How well do first-principles methods describe M'-YTaO4 (P2/c)?

### Highest zone-center phonon (calculated without LO-TO splitting)
| source | value | notes |
|---|---|---|
| r²SCANh | 827 cm⁻¹ | calculated |
| DFT (r2SCAN) | 815.3 cm⁻¹ | calculated |
| CHGNet 0.3.0 (machine-learned potential) | 797.4 cm⁻¹ | calculated |
| DFT-PBEsol | 800.9 cm⁻¹ | calculated |
| DFT-PBE | 786 cm⁻¹ | calculated |
| PET-MAD-S 1.6 (machine-learned potential) | 800.3 cm⁻¹ | calculated |
| PET-OMAD-S (machine-learned potential) | 798.8 cm⁻¹ | calculated |
| hybrid DFT (HSE06) | 827 cm⁻¹ | calculated |
| experiment | 818 cm⁻¹ | M' (modified monoclinic), powder, Raman-active modes only, Raman spectroscopy |

### Formation energy
| source | value | notes |
|---|---|---|
| vdW-DF3-opt2 | -3.495 eV/atom | calculated |
| revTPSS | -3.278 eV/atom | calculated |
| vdW-DF-cx | -3.403 eV/atom | calculated |
| r²SCAN+rVV10, corrected for spin-orbit coupling | -3.615 eV/atom | calculated |
| HSE06, corrected for spin-orbit coupling | -3.395 eV/atom | calculated |
| PBE0 | -3.419 eV/atom | calculated |
| DFT-PBEsol | -3.374 eV/atom | calculated |
| r²SCAN+D3 | -3.593 eV/atom | calculated |
| MS2 | -3.343 eV/atom | calculated |
| SOGGA11 | -2.931 eV/atom | calculated |
| LAK | -3.612 eV/atom | calculated |
| revPBE+D3 | -3.217 eV/atom | calculated |
| hybrid DFT (HSE06) | -3.398 eV/atom | calculated |
| vdW-DF | -3.544 eV/atom | calculated |
| experiment | -2067 kJ/mol, or -3.571 eV/atom | formation enthalpy, M' monoclinic, powder, 298 K, oxide melt solution calorimetry with literature oxide enthalpies |

### Volume
| source | value | notes |
|---|---|---|
| DFT (r2SCAN) | 12.29 Å³/atom | calculated |
| DFT-PBE | 12.58 Å³/atom | calculated |
| DFT (LDA) | 11.75 Å³/atom | calculated |
| DFT-PBEsol | 12.11 Å³/atom | calculated |
| PBE0 | 12.26 Å³/atom | calculated |
| SevenNet-0 (machine-learned potential) | 12.72 Å³/atom | calculated |
| B3LYP | 12.7 Å³/atom | calculated |
| r²SCAN+rVV10 | 12.14 Å³/atom | calculated |
| SOGGA | 12.03 Å³/atom | calculated |
| hybrid DFT (HSE06) | 12.26 Å³/atom | calculated |
| r²SCAN0 | 12.11 Å³/atom | calculated |
| vdW-DF3-opt2 | 12.25 Å³/atom | calculated |
| RPBE | 13.16 Å³/atom | calculated |
| revPBE | 12.94 Å³/atom | calculated |
| experiment | 12.21 Å³/atom | diffraction |
| experiment | 12.22 Å³/atom | diffraction |
| experiment | 12.25 Å³/atom | diffraction |

### Entropy at 300 K
| source | value | notes |
|---|---|---|
| DFT-PBEsol | 114.1 J/(K mol YTaO4) | calculated |
| PET-OMAD-S (machine-learned potential) | 115.7 J/(K mol YTaO4) | calculated |
| experiment | 115.6 J/(mol K) | standard entropy, M' monoclinic, powder, 298 K, cryogenic heat capacity measurements |

### Band gap
| source | value | notes |
|---|---|---|
| r²SCAN+SOC | 4.57 eV | calculated |
| PBE0 | 6.47 eV | calculated |
| r²SCAN+D4 | 4.59 eV | calculated |
| hybrid DFT (HSE06) | 5.70 eV | calculated |
| DFT (r2SCAN) | 4.57 eV | calculated |
| vdW-DF-cx | 4.03 eV | calculated |
| DFT-PBEsol | 3.97 eV | calculated |
| r²SCAN with its own U and V, on the r²SCAN structure | 5.38 eV | calculated |
| DFT-PBE | 4.04 eV | calculated |
| GW (G₀W₀@PBEsol) | 5.82 eV | calculated |
| mTASK, on the r²SCAN structure | 5.46 eV | calculated |
| GW (G₀W₀@r²SCAN) | 6.29 eV | calculated |
| DFT (LDA) | 3.92 eV | calculated |
| GLLB-SC, on the r²SCAN structure | 6.75 eV | calculated |
| experiment | 5.1 eV | optical gap, at an unstated temperature, from absorption and luminescence, on a powder |